First-principles data

Formula; Symmetry; Case; Theory; Remark; Result; measured
monoclinic C11H12F2N4O3; P21; -; r2SCAN+rVV10; -; V/N 8.9 Å^3/atom; -
NaMgBeF5; C2/c; -; DFT (r2SCAN); -; "m_e* (15° from [001]) 0.59 m0; conduction-band effective mass normal to that direction 0.60 m0"; -
trigonal CsTlZrF6; P312; -; hybrid DFT (HSE06); -; "calculated E_g (direct) 6.42 eV; calculated E_g (with SOC) 6.05 eV; calculated direct gap E_g,dir with spin-orbit coupling included 6.19 eV"; -
SrZnGa2Sn; Imm2; (100) surface, 4.5 Å film; HISS; -; work function 3.89 eV; -
monoclinic Ni2Zn2Ga; C2/m; -; DFT (r2SCAN); -; "N_3d(E_F) of Ni in states/(eV·Ni atom) 0.38; N_3d(E_F) of Zn in states/(eV·Zn atom) 0.008; N_4s(E_F) of Ga in states/(eV·Ga atom) 0.044; N_4p(E_F) of Ga in states/(eV·Ga atom) 0.31"; -
monoclinic Nb2CuP; P21/m; -; DFT (r2SCAN); -; "imaginary part of the interband dielectric function at 0.5 eV 75; imaginary part of the interband dielectric function at 0.75 eV 50; imaginary part of the interband dielectric function at 1 eV 37; imaginary part of the interband dielectric function at 1.25 eV 31; imaginary part of the interband dielectric function at 1.5 eV 27; imaginary part of the interband dielectric function at 2 eV 23"; -
rhombohedral InBr3; R-3; In-site vacancy (V_In); hybrid DFT (HSE06); -; "(0/+) level relative to the valence band maximum 1.25 eV; (0/+) level's depth below the conduction band minimum 2.56 eV; (-/0) level relative to the valence band maximum 1.74 eV; (-/0) level's depth below the conduction band minimum 2.07 eV; (3-/-) level relative to the valence band maximum 2.38 eV; (3-/-) level's depth below the conduction band minimum 1.42 eV"; -
orthorhombic Sr2Pd5Sn4; Fmmm; -; DFT (r2SCAN); -; ρλ figure of merit along the worst transport axis 24.9 ×10⁻¹⁶ Ω m²; -
C7H3F2As; P21/m; at 2 GPa; HSE06+D3; -; V/N 11.8 Å^3/atom; -
Ti4InSn; P-6m2; -; vdW-DF3-opt1; -; density of electronic states g(E) within roughly 0.2 eV on either side of the Fermi level 1.069 states/eV per atom; -
tetragonal BaO2(110)/tetragonal Sr4As2O(110); -; -; r2SCAN+rVV10 with HSE06 band edges; -; "valence band offset E_v(BaO2) − E_v(Sr4As2O) -2.94 eV; conduction band offset E_c(BaO2) − E_c(Sr4As2O) -0.83 eV"; -
monoclinic CuSi2P3; Cc; vanadium-for-Cu substitution, in the growth that favours it most; r2SCAN with HSE06 band edges; -; "charge-state +2 formation energy (E_F at the VB maximum) 1.16 eV; charge-state +1 formation energy (E_F at the VB maximum) 1.24 eV; charge-state 0 formation energy (E_F at the VB maximum) 2.01 eV; charge-state -1 formation energy (E_F at the VB maximum) 3.28 eV"; -
monoclinic ordered Zr0.5Ti0.5Br2; Cm; -; r2SCAN+U+rVV10; -; "m_h* (∥ b) 0.47 m0; hole effective mass along a direction 13° from [101] 9.0 m0; valence-band hole effective mass at an angle of 28° to c 21 m0"; -
orthorhombic MoPd5Pt2; Pbam; -; DFT (r2SCAN); -; "ħω_p 3.44 eV; root-mean-square Fermi velocity 2.73 ×10⁵ m/s; electrical resistivity times electron MFP 13.7 ×10⁻¹⁶ Ω m²; smallest intraband plasma frequency 2.82 eV; highest plasma frequency ω_p in any direction 4.07 eV; electrical resistivity times electron mean free path (ρ·λ) for transport along the best axis 11.2 ×10⁻¹⁶ Ω m²"; -
Ir8Ni; I4/mmm; +1% biaxial strain in the (110) plane; SevenNet-l3i5 (machine-learned potential); -; V/N 14.3 Å^3/atom; -
Cr3Si-type Nb3Pt; -; -; DFT (r2SCAN); -; bulk modulus B_0 217 GPa; -
orthorhombic MgTi5O11; Cmc21; -; r2SCAN, harmonic; -; "maximum phonon energy ħω_max (r²SCAN) 958 1/cm; wavenumber of the lowest-lying phonon that doubles the primitive unit cell at the r2SCAN level (negative for an unstable mode) 15.8 1/cm; edge wavenumber ratio ν_high/ν_low for the first gap in the r2SCAN lattice vibration spectrum (1 in the absence of a gap) 1"; -
trigonal SrMn2Sb2; P-3m1; Sn-for-Sb substitution (Sn_Sb), 1 in 12; PBEsol+DMFT; -; "maximum long-time d-shell magnetic moment in the paramagnetic phase 4.737 Bohr magnetons; maximum short-time (τ = 0) d-shell moment 4.766 Bohr magnetons"; -
orthorhombic CrRuAs2; Pmn21; -; DFT (r2SCAN); -; "ρλ figure of merit along the worst transport axis 34.8 ×10⁻¹⁶ Ω m²; transport spin polarisation 4 %"; -
monoclinic C10H13Cl3N4Ni; Cc; -; hybrid DFT (HSE06); -; calculated VBM–CBM gap 3.10 eV; -
monoclinic Cu2VTe3; C2/m; -; DFT (r2SCAN); -; V/N 23.2 Å^3/atom; -
orthorhombic CsAlH4; -; -; DFT (r2SCAN); without LO-TO splitting; highest phonon wavenumber at q = 0 (without LO–TO splitting) 1806 1/cm; -
tetragonal Sn(101) deposited on antifluorite Na2Te(111); -; -; r2SCAN+rVV10; -; "minimum interfacial distance 3.17 Å; interface dipole barrier 1.20 eV"; -
hexagonal ZrTiMn3Si; P63mc; (11-20) face; DFT (r2SCAN); -; γ_surf 1.99 J m-2; -
triclinic C20H14N2; P-1; -; r2SCAN+rVV10; -; "average net Bader charge per C atom 0.06 e; average net Bader charge per N atom -1.30 e"; -
monoclinic Y4Ni4Al; C2/m; -; DFT (r2SCAN); -; "imaginary part of the interband dielectric function at 3 eV 11; imaginary part of the interband dielectric function at 5 eV 5.0"; -
orthorhombic RbGd2CuSeS3; Cmcm; -; r2SCAN shifted to the HSE06 gap; -; "static index of refraction (electronic only) 2.42; clamped-ion dielectric permittivity ε(∞) 5.88; refractive index at 589 nm 2.64; birefringence in the long-wavelength limit 0.167; Δn at 589 nm 0.256; threshold energy for direct absorption of 1 per micrometer 2.28 eV"; -
rhombohedral SrHfO3; R-3c; -; DD-RSH-CAM; -; calculated smallest valence-to-conduction band gap at the same k-point 7.057 eV; SrHfO3 (Pnma): band gap 6.1 eV (film, spectroscopic ellipsometry)
Rh5GaAl4; P4/mmm; -; DFT (r2SCAN); -; "ħω_p 4.60 eV; root-mean-square Fermi velocity 6.79 ×10⁵ m/s; electrical resistivity times electron MFP 18.4 ×10⁻¹⁶ Ω m²; smallest intraband plasma frequency 4.50 eV; highest plasma frequency ω_p in any direction 4.64 eV; electrical resistivity times electron mean free path (ρ·λ) for transport along the best axis 18.0 ×10⁻¹⁶ Ω m²"; -
monoclinic Sb2AsSe2; C2/m; -; HSE12s+SOC; -; calculated VBM–CBM gap 0.28 eV; -
CrNi2Ir; I-4m2; -; DFT (r2SCAN); -; V/N 11.9 Å^3/atom; -
Mg5InSn3; P63/mcm; -; DFT (r2SCAN); -; "ħω_p 4.82 eV; root-mean-square Fermi velocity 7.64 ×10⁵ m/s; electrical resistivity times electron MFP 17.5 ×10⁻¹⁶ Ω m²; smallest intraband plasma frequency 4.15 eV; highest plasma frequency ω_p in any direction 5.94 eV; electrical resistivity times electron mean free path (ρ·λ) for transport along the best axis 12.5 ×10⁻¹⁶ Ω m²"; -